First-principles data

Crystal, Symmetry, System, Functional, Remark, Result, observed
tetragonal SrLa2SnO, No. 123, -, r2SCAN+rVV10, -, "unscreened intraband plasma energy 4.05 eV; minimum principal-axis bare plasma energy ħω_p,min 3.98 eV; solar absorptance αs (opaque) 50 %; daylight transmittance of a 10 nm film 34 %; hyperbolic spectral bandwidth Δ(ħω) 0.00 eV", -
tetragonal Y2ScZnC, No. 123, -, r²SCAN, -, ε′(633 nm) 4.4; dielectric loss factor ε″ at 633 nm wavelength 11, -
monoclinic Nd2CuGe2O8, No. 8, -, r²SCAN, -, "c-axis hole mass mh,c 5.1 m_e; hole effective mass perpendicular to the bc plane 36 m_e; effective hole mass parallel to b 50 m_e", -
MgCu2SnSe4, I-4, +3% shear strain between [110] and [001], r²SCAN, -, average nearest-neighbor distance ⟨dNN⟩ 2.455 Å; shortest Cu–neighbor distance in the first coordination shell 2.410 Å; longest Cu–neighbour distance in the first coordination sphere 2.435 Å, -
Fe4CoSiB2, I4/mcm, -, r²SCAN, -, Im ε_inter at ħω = 0.5 eV 72; Im ε_inter at ħω = 0.75 eV 49; Im ε_inter at ħω = 1 eV 30; Im ε_inter at ħω = 1.25 eV 21; Im ε_inter at ħω = 1.5 eV 18; Im ε_inter at ħω = 2 eV 18, -
rhombohedral Mo2Sb2O11, No. 166, -, r2SCAN+rVV10, -, CBM effective mass 1.00 m_e, -
triclinic C32H22CuN8O4S4, No. 1, -, r2SCAN+rVV10, -, average Bader charge of Cu 0.69 e; average Bader charge of C 0.20 e; average Bader charge of O -0.50 e; average Bader charge of N -0.89 e; average Bader charge of H 0.12 e; average Bader charge of S -0.15 e, -
CsBa2PuO6, P21/c, -, r²SCAN, -, electron DOS effective mass 11 m_e; 300 K effective density of conduction-band states NC 9.8e+20 cm⁻³; ΔE to next CB (same spin) 0.00 eV; energy distance to the bottom of the conduction band of opposite spin 0.14 eV; effective mass of a hole (m*h) 2.0 m_e; effective hole mass for density of states calculations 1.2 m_e, -
Au3Ge, Pm-3m, -, HSE, -, incompressibility 119 GPa, -
rhombohedral Hf2PtNiGe2, No. 160, -, DFT-LDA, -, CBM effective mass 0.71 m_e, -
Ca2VO4Cl, Pbcm, V vacancy, r2SCAN with HSE06 band edges, further charges may be stable, double donor level (+1/+2) above Ev 1.40 eV; double donor level (+1/+2) below Ec 3.53 eV; donor level (0/+1) above Ev 2.03 eV; donor level (0/+1) below Ec 2.90 eV; acceptor level (-1/0) above Ev 2.91 eV; acceptor level (-1/0) below Ec 2.02 eV, -
orthorhombic BaCu3O4, No. 65, +1% biaxial strain in the (010) plane, GGA-PBEsol, -, lowest ω_opt(Γ) (< 0 if imaginary) 99.67 1/cm, -
orthorhombic lutetium nickelate, No. 62, -, r²SCAN, -, "max. atomic moment 1.33 Bohr magnetons; Js 0.23 T; lowest energy among non-FM spin configurations, referenced to FM 12 meV per magnetic atom", "ordered moment = 1.4 μB (for Ni, the larger of two Ni sites' moments, at 2 K, by neutron diffraction, on a powder)"
amorphous Al50Si50 oxynitride with 19% N, -, -, r2SCAN+rVV10, a learned potential made the glass; this method failed its lab check; its conductivities tend to be low, kAF (T = 600 K) 1.43 W m-1 K-1, -
tetragonal NaCuTe, No. 129, -, r2SCAN + spin-orbit coupling, -, undoped electrical conductivity over relaxation time along the a axis at 600 K 9.6e-05 ×10¹⁸ per Ω m s; undoped electrical conductivity over relaxation time along the a axis at 900 K 0.0063 ×10¹⁸ per Ω m s; intrinsic c-axis conductivity per unit relaxation time (σc/τ) at T = 600 K 7.9e-05 ×10¹⁸ per Ω m s; intrinsic c-axis conductivity per unit relaxation time (σc/τ) at T = 900 K 0.0051 ×10¹⁸ per Ω m s, -
ZnMnAsO6, P-31c, at 300 K, r2SCAN+U, -, cubic-to-harmonic force ratio in percent at classical thermal displacements 16; 4ph percentage of the scattering rate of heat-carrying modes 9; percentage contribution of tunneling to thermal conductivity 7, -
tetragonal Sr3Mn2O5Cl2, No. 139, -, r2SCAN+U, -, "absorption cross section per particle volume (C_abs/V) for a small sphere immersed in water, 400 to 700 nm 12 μm²/μm³; absorption cross section per particle volume (C_abs/V) for a small sphere immersed in water, 700 to 1350 nm 13 μm²/μm³", -
monoclinic MoPt3S8, No. 12, -, SevenNet-0 (machine-learned potential), doubtful: it includes the strain energy of another functional's geometry, ΔEf -0.38 eV atom⁻¹, -
orthorhombic CsKCu2Cd2S4, No. 35, -, LDA+U, -, one-third of the trace of the high-frequency dielectric tensor 5.228; static refractive index n(0) averaged over directions 2.287, -
triclinic Ba3Hf3Sb2P4, No. 2, -, SevenNet-l3i5 (machine-learned potential), -, "speed of sound (shear waves, polycrystal) 2.151 km/s; θD from elastic constants 237.4 K", -
NiH3IO6·6H2O, Pc, -, r2SCAN+rVV10, -, electron DOS effective mass 0.77 m_e; 300 K effective density of conduction-band states NC 1.7e+19 cm⁻³; ΔE to next CB (same spin) 0.43 eV; energy distance to the bottom of the conduction band of opposite spin 0.01 eV; effective mass of a hole (m*h) 49 m_e; effective hole mass for density of states calculations 14 m_e, -
orthorhombic auric oxide, No. 43, -, SevenNet-l3i5 (machine-learned potential), -, ΔEf -0.03 eV atom⁻¹, "formation enthalpy = -13 kJ/mol (powder, differential scanning calorimetry of thermal decomposition)"
triclinic US4Cl, No. 2, -, r2SCAN+rVV10, -, electric field gradient Vzz at Cl 13.9 ×10²¹ V/m²; EFG asymmetry (Cl) 0.03; magnitude of the Cl quadrupole coupling constant 27.5 MHz; highest nuclear quadrupole resonance frequency of chlorine 13.8 MHz, -
tetragonal Sc5TiZn4, No. 123, -, r²SCAN, -, shear modulus G 46.6 GPa; elastic modulus (E) 117 GPa; Poisson's ratio ν 0.25; D_calc 4.65 g cm⁻³; bulk modulus (K) 79.4 GPa; elastic anisotropy (universal index) 1.5, -
zinc-blende GaAs, F-43m, C on Ga's site, r2SCAN with HSE06 band edges, -, "ZPL (h⁺ capture at q = 0) 0.86 eV; reorganization energy for hole capture by the q = 0 defect 0.13 eV; avg. phonon energy (h⁺ capture at q = 0) 25 meV; lower bound on the Huang–Rhys factor S for hole capture in charge state 0 5.3; ΔEb (classical, nonradiative hole capture, q = 0) 1.00 eV; photoluminescence peak energy for radiative recombination of a valence-band hole with the defect in charge state 0 0.73 eV", -
α-ZnP2, P43212, -, Boltzmann equation in r2SCAN, -, "relative coherence contribution to the lattice thermal conductivity at room temperature (BTE, r2SCAN) 1.08 %; max/min LTC anisotropy at room temperature (DFT-r2SCAN + BTE) 1.15; smallest principal value of the lattice thermal conductivity tensor at room temperature from the Boltzmann transport equation with r²SCAN 17.82 W m-1 K-1; r2SCAN BTE mode-averaged phonon linewidth normalized by frequency at room temperature 0.75 %; directionally averaged lattice thermal conductivity κL at room temperature from the r2SCAN phonon BTE 19.65 W m-1 K-1", "thermal conductivity = 14 W/(m K) (single crystal, 300 K)"
monoclinic strontium gallate, No. 14, -, r²SCAN, -, ν of the strongest IR band 508 1/cm; integrated molar absorption coefficient of the strongest IR band 440 km/mol; total IR intensity 3765 km/mol; max. polar LO freq. 783 1/cm, -
orthorhombic Cs2PoS2, No. 36, -, HSE, -, calculated VBM–CBM gap 1.67 eV, -
monoclinic SrNiSi, No. 14, -, r²SCAN, -, electric field gradient Vzz at Sr -2.94 ×10²¹ V/m²; EFG asymmetry (Sr) 0.14; magnitude of the Sr quadrupole coupling constant 21.7 MHz; highest nuclear quadrupole resonance frequency of strontium 3.60 MHz; electric field gradient Vzz at Ni -2.25 ×10²¹ V/m²; EFG asymmetry (Ni) 0.55, -
orthorhombic La2Cu3Sn6, No. 63, -, r²SCAN, -, average atomic basin volume of lanthanum from Bader analysis 23.1 Å3; average atomic basin volume of copper from Bader analysis 16.6 Å3; average atomic basin volume of tin from Bader analysis 27.7 Å3, -
LaInO, P4/nmm, "(100) surface, 10.1 Å film", GAM, doubtful: it includes the strain energy of another functional's geometry, surface energy 0.60 J/m2, -
tetragonal Zn3BeS4, No. 121, "(102) surface plane, S termination above Zn3BeS2, from the bulk band edges", HSE, -, surface ionization energy 6.84 eV, -